## Pd4Ni3 [R-3m], no spin
PBEsol results
energy relative to the ferromagnetic start: 84.07 meV per Ni atom

## CuTeCl [P4122]
r2SCAN+rVV10 results
density: 4.94 g/cm³
cohesive energy: 3.08 eV/atom

## HfNbRu₂ [Fm3̄m]
PBE results
theoretical band gap: 0.0 eV

## tetragonal lanthanum carbide [I4/mmm]
PBEsol results
density of states within about 0.2 eV of the Fermi level: 0.335 states/eV per atom
mean Fermi velocity: 7.360 10⁵ m/s
Drude plasma energy (mean over directions): 5.785 eV
Drude plasma energy (in the basal plane): 5.363 eV
Drude plasma energy (along c): 6.547 eV
resistivity times mean free path, ρλ (mean over directions): 12.18 10⁻¹⁶ Ω m²

## AlIn₂N₂P [I4̄m2]
SevenNet-0 (machine-learned potential) results
remark: doubtful: it relaxed to a cell whose proportions differ from the given one's by over 8%
lowest optical phonon at the zone centre (negative if imaginary): 58.03 cm⁻¹

## BaPt [P6₃/mmc]
r2SCAN+rVV10 results
width of the hyperbolic range of photon energy: 0.24 eV
chroma C*: 6
lightness L*: 63
redness a*: 3
yellowness b*: -5
least plasma energy over polarisations: 2.29 eV

## vanadyl arsenate [P4/n]
r2SCAN results
electronic permittivity: 4.50

## Rh2P [Fm-3m]
r2SCAN results
density of states within about 0.2 eV of the Fermi level: 0.299 states/eV per atom
mean Fermi velocity: 9.125 10⁵ m/s
Drude plasma energy (mean over directions): 6.824 eV
resistivity times mean free path, ρλ (mean over directions): 9.689 10⁻¹⁶ Ω m²

## LiHoO₂ [P3m1]
r2SCAN results
density: 6.54 g/cm³
energy above competing phases: 70 meV/atom

## Sc3Al2N4 [P-3m1]
r2SCAN results
density: 3.97 g/cm³
energy above competing phases: 137 meV/atom
cohesive energy: 5.97 eV/atom
states at Fermi level: 0.19 per eV per atom

## GeSi2 [P-3m1], -2.4% uniaxial strain along [1-100]
PET-MAD-S 1.6 (machine-learned potential) results
energy relative to the unstrained cell: 4.994 meV/atom
uniaxial stress, positive in tension: -3.211 GPa

## TlGaO₂ [I4̄2d]
HSE06 results
theoretical least direct gap: 3.49 eV

## CaBiI [P4/nmm]
r2SCAN, from the optical spectrum results
plasma energy of the free electrons: 5.23 eV

## VW₄C₄N [Pmm2]
r2SCAN results
formation energy: -0.4 eV per atom

## PbHgO2 [R-3m]
r2SCAN results
lowest optical phonon at the zone centre (negative if imaginary): 39.18 cm⁻¹

## orthorhombic dicalcium silicide
HSE06 results
theoretical least direct gap: 0.67 eV
experiment: band gap 0.9 eV (298 K)

## NaLaAsI [P4/mmm]
r2SCAN results
elastic constant C33: 71.92 GPa
Poisson's ratio (Hill average): 0.252
longitudinal speed of sound in a polycrystal: 4.022 km/s
transverse speed of sound in a polycrystal: 2.315 km/s
elastic Debye temperature: 242.6 K

## NaInSe₂ [R3̄m]
PBEsol on HSE06 bands+SOC results
electron mobility at 300 K (mean over directions): 80.39 cm²/(V s)
electron mobility at 300 K (in the basal plane): 88.28 cm²/(V s)
electron mobility at 300 K (along c): 64.60 cm²/(V s)
electron mobility at 300 K (in the strained plane, on average): 88.28 cm²/(V s)
electron mobility at 300 K (normal to the strained plane): 64.60 cm²/(V s)
hole mobility at 300 K (mean over directions): 10.96 cm²/(V s)

## NaP₃ [R3̄m]
LDA results
lowest optical phonon at the zone centre (negative if imaginary): -44.98 cm⁻¹

## K₂OsTaO₆ [P4/mmm]
r2SCAN results
density: 7.40 g/cm³
cohesive energy: 5.68 eV/atom

## NaMg(HCO₂)₃ [P2₁3]
r2SCAN results
density: 1.66 g/cm³
energy above competing phases: 111 meV/atom
cohesive energy: 4.97 eV/atom

## Sc₂Ni₃GeSi₄ [Ibam]
r2SCAN results
shear modulus: 64 GPa
Young's modulus: 169 GPa

## InAl₂P₂As [I4̄m2], in the unit cell of InAl₂P₂Sb
PBEsol results
hole mass (harmonic mean over directions): 0.199 m_e

## Na₂Pt (112̄1) surface [P6/mmm]
PBE results
surface energy: 0.2 J/m²

## KAgPdBr₆ [R3]
HSE06 results
theoretical band gap: 0.9 eV

## NaRa [Pm3̄m]
isotropic Eliashberg theory in PBEsol results
superconducting temperature by isotropic Eliashberg theory: 0.0 K

## RbCdP [P6̄m2]
HSEsol results
theoretical least direct gap: 0.93 eV
density: 4.31 g/cm³
energy above competing phases: 24 meV/atom

## LiBaSn3 [Cmcm]
r2SCAN results
formation energy: -0.5 eV per atom

## ZnSi₄P₄Br₂ [P3̄m1]
r2SCAN+rVV10 results
net magnetic moment: 0.0 μB per atom

## LaReN₂ [P4/mmm]
r2SCAN+rVV10 results
volume: 14 Å³ per atom

## cadmium metagermanate [R32]
r2SCAN results
volume: 23 Å³ per atom
experiment: CdGeO3 (C2/c): volume 12.98 Å³/atom (diffraction)

## CaMg₂As₂ [P3̄m1], at a pressure of 2 GPa
PET-OMat-S (machine-learned potential) results
volume: 23 Å³ per atom
experiment: CaMg2As2 (P-3m1) at ambient pressure: volume 23.26 Å³/atom (diffraction)